DFT results

rSCAN gives Cd$_3$Pd (I4/mmm) a density of states N(E) averaged over approximately E$_F$ ± 0.2 eV of 0.299 states/eV per atom and a mean carrier speed at the Fermi energy of 10.67 10⁵ m/s.

r2SCAN+rVV10 gives Cs2BaPbBr6 (P21/c) a calculated band-gap energy of 4.19 eV.

DFT-r2SCAN gives Sc$_5$BSe$_4$ (I4/m) an EFG V$_{zz}$ (B) of 0.68 ×10²¹ V/m², a B-site field-gradient asymmetry parameter of 0.00, a modulus of the boron nuclear quadrupole coupling e²Qq/h of 0.666 MHz, a maximum boron nuclear quadrupole resonance (NQR) frequency of 0.333 MHz, an EFG V$_{zz}$ (Se) of 3.14 ×10²¹ V/m² and a Se-site field-gradient asymmetry parameter of 0.15.

r2SCAN+U shifted to the HSE06 gap predicts that Ra$_2$LuMoO$_6$ (Immm) has a real part of the refractive index for E ∥ a at 589 nm of 2.43, an index of refraction for b-polarized light (589 nm) of 2.37 and a RI at 589 nm (along c) of 2.43.

DFT-r2SCAN gives Ga6N5As (P31m) a min. optical phonon freq. at Γ (imag. as negative) of 117.2 cm^-1, a direction-averaged lattice contribution to the thermal conductivity at 300 K of 52.34 W m-1 K-1, a basal-plane (⊥ c) lattice thermal conductivity at T = 300 K of 50.45 W m-1 K-1, a phonon thermal conductivity along the c-axis at 300 K of 56.13 W m-1 K-1 and a directionally averaged lattice thermal conductivity at 300 K without isotope scattering of 55.12 W m-1 K-1.

DFT-r2SCAN predicts that Mg$_2$IrZn$_3$ (R$\bar{3}$m) has a color coordinate L* of 77, an a* (CIELAB colour) of 0.00, a CIELAB b* of 3 and a CIELAB chroma of 3.

DFT-r2SCAN predicts that Cs$_4$CaMg$_3$F$_{12}$ (R$\bar{3}$m) has a K/G of 1.92, a P-wave velocity V$_P$ of 4.46 km/s, a transverse elastic wave velocity v$_t$ of 2.47 km/s, a mean acoustic wave velocity of 2.76 km/s, a Debye temperature of 320 K and a theoretical minimum κ$_L$ of 0.80 W m-1 K-1.

DFT-r2SCAN gives Zn$_3$As$_2$ (zinc arsenide) (C2/c) an average volume per atom of 20.2 A^3/atom. Experiment gives Zn3As2 (Pn-3m) a volume of 19.61 Å³/atom (diffraction).